Simulation summary

At the r²SCAN level, Nb10NiSi5 (I422, No. 97) shows a shear modulus of 124 GPa and an elastic modulus of 308 GPa.
At the r2SCAN+U level, CoMnO6Se (C2/c, No. 15) (evaluated at temperature T = 300 K) shows a 50% thermal conductivity accumulation frequency of 103 cm^-1 and a 90% thermal conductivity accumulation frequency of 231 cm^-1.
At the r2SCAN+rVV10 level, amorphous 68.4ZnO–31.6Ga2O3 (mol%) (remark: a learned potential made the glass) shows an average Z*(Ga) of 2.86 e, an average Z*(O) of -1.98 e and an average Z*(Zn) of 2.10 e.
According to a hybrid's calculation of manganese's light (HSE06 ΔSCF on r2SCAN+U's structure, scaled to measurement), zinc-blende ZnS (F-43m) has a Mn²⁺ emission energy of 2.16 eV.
According to r²SCAN, L21 MgNi2Sb has a SC gap of 0.20 meV, a spread in the pairing gap Δ of 110 %, a London penetration length of 43 nm, a coherence length of 440 nm, an electronic specific heat coefficient γ including electron-phonon enhancement of 5.9 mJ/(K² mol of formula units) and a density of states at the Fermi level for both spins of 0.40 per eV per atom.
According to r2SCAN shifted to the HSE06 gap with spin–orbit coupling, BrF2HPb (P2_1/m, No. 11) has a threshold energy for direct absorption of 1 per micrometer of 3.92 eV, a calculated absorption edge offset above Eg of 0.12 eV, a threshold energy for direct absorption of 10 per micrometer of 4.07 eV, a linear absorption coefficient (direct transitions, 589 nm) of 0.00 per μm and an ideal solar cell efficiency for a 0.5 μm thick absorber with direct absorption only of 0.1 %.
At the r²SCAN level, NdP5 (P2_1/m, No. 11) shows a highest LO frequency of the IR-active modes of 479 cm^-1.
According to r²SCAN, Mo3W (P4/mmm, No. 123) has an absorption cross section per unit volume of a small sphere in water from 400 to 700 nm of 9.1 μm²/μm³ and an absorption cross section per unit volume of a small sphere in water from 700 to 1350 nm of 4.8 μm²/μm³.
At the r²SCAN level, RbAg2YCl6 (R-3) (on the lattice of KAg2YCl6) (remark: without LO-TO splitting) shows a highest optical phonon frequency at Γ of 260 cm^-1.
According to r²SCAN, CaO4Sr (C2, No. 5) (+1.5% (001) biaxial strain) has a minimum optical phonon frequency ω_min at the Γ point (imaginary modes negative) of 131.0 cm^-1, an orientation-averaged phonon thermal conductivity at 300 K of 5.558 W/(m K) and a mean κ_lat of the monoisotopic crystal at T = 300 K of 5.579 W/(m K).
At the r²SCAN level, Au5Cu2Ga (I4/mmm, No. 139) shows a Re(ε) at 633 nm of -12 and an imaginary part of the relative permittivity at 633 nm of 11.
According to r2SCAN with HSE06 band edges, Al on Mg's site in MgGeN2 (Cm) (site 2a at 0 0 0, in equilibrium with the phases into which the crystal would decompose) has a defect formation enthalpy with the Fermi energy at midgap of 0.18 eV.
At the r2SCAN with spin–orbit coupling level, holes in LaO2Rb (R-3m, No. 166) shows a thermoelectric power (TEP) at 600 K with doping of 1e+18 per cubic centimetre of 809 μV/K, a thermoelectric power (TEP) at 600 K with doping of 1e+19 per cubic centimetre of 611 μV/K, a thermoelectric power (TEP) at 600 K with doping of 1e+20 per cubic centimetre of 414 μV/K and a thermoelectric power (TEP) at 600 K with doping of 1e+21 per cubic centimetre of 226 μV/K.
According to PET-MAD-S 1.6 (machine-learned potential), Ca2HfZrSbP3 (Pm) (at 2 GPa) has a minimum optical phonon frequency ω_min at the Γ point (imaginary modes negative) of 71.35 cm^-1.
According to r²SCAN, La8CoRh2Pt (P2/m) has a density of states at the Fermi level of 0.77 per eV per atom.
According to r2SCAN+rVV10, Cs2Sb4S7 (P21/c) has a me* at 20° from [101] of 0.32 m0, an electron effective mass along [010] of 0.83 m0 and a me* at 17° from [10−1] of 1.4 m0.